{"compound": "Y2ZnIn", "space_group": "Fm-3m", "system": "+1% (110) biaxial strain", "method": "r2SCAN", "density [g/cm³]": 5.928, "mean distance to the nearest neighbour [Å]": 3.175, "shortest distance from Y to its first shell of neighbours [Å]": 3.174, "longest distance from Y to its first shell of neighbours [Å]": 3.214, "strain normal to the (110) plane [%]": -0.576}
{"compound": "SrYSi4N7", "space_group": "P63mc", "method": "r2SCAN", "electron density of states mass [m_e]": 0.48, "effective density of conduction states at 300 K [per cm³]": 8.2e+18, "distance to the next conduction band [eV]": 0.18, "hole mass [m_e]": 1.9, "hole density of states mass [m_e]": 5.0, "effective density of valence states at 300 K [per cm³]": 2.8e+20}
{"compound": "Cr3Si-type Nb3Sb", "method": "PBEsol + spin-orbit coupling", "plasma energy [eV]": 2.3, "root mean square Fermi speed [×10⁶ m/s]": 0.34, "states of both spins at Fermi level [per eV per atom]": 0.30, "electron phonon coupling lambda": 0.30, "transport electron phonon coupling": 0.30, "phonon energy below which half of the transport coupling lies [meV]": 21, "observed": "electron–phonon coupling constant = 0.3 (polycrystal, by McMillan's formula, McMillan equation)"}
{"compound": "C12H8Cl2N2Pb", "space_group": "C2/c", "method": "r2SCAN+rVV10", "electrons per atom (filled shells, Pb 6p)": 1.1, "band centre from the valence band top (filled shells, Pb 6p) [eV]": -2.26, "electrons per atom (filled shells, C 2p)": 2.8, "band centre from the valence band top (filled shells, C 2p) [eV]": -5.09, "electrons per atom (filled shells, Cl 3p)": 5.6, "band centre from the valence band top (filled shells, Cl 3p) [eV]": -1.36}
{"compound": "TiSi2P2SeS", "space_group": "Pnma", "system": "(100) surface", "method": "r2SCAN", "adsorption energy of H2O by r2SCAN [eV]": -0.09}
{"compound": "Er4YAl15", "space_group": "R-3m", "method": "r2SCAN", "permittivity at 633 nm (ε1)": -1.0, "permittivity at 633 nm (ε2)": 33}
{"compound": "Li2HgGeO4", "space_group": "I-42m", "method": "HSE06", "calculated band gap [eV]": 2.5}
{"compound": "film of ZrN(100) (Fm-3m) on Ta3I7(001) (Cmce)", "method": "r2SCAN+rVV10", "remark": "this method failed a lab check: work of separation", "work of separation [J/m²]": 0.68}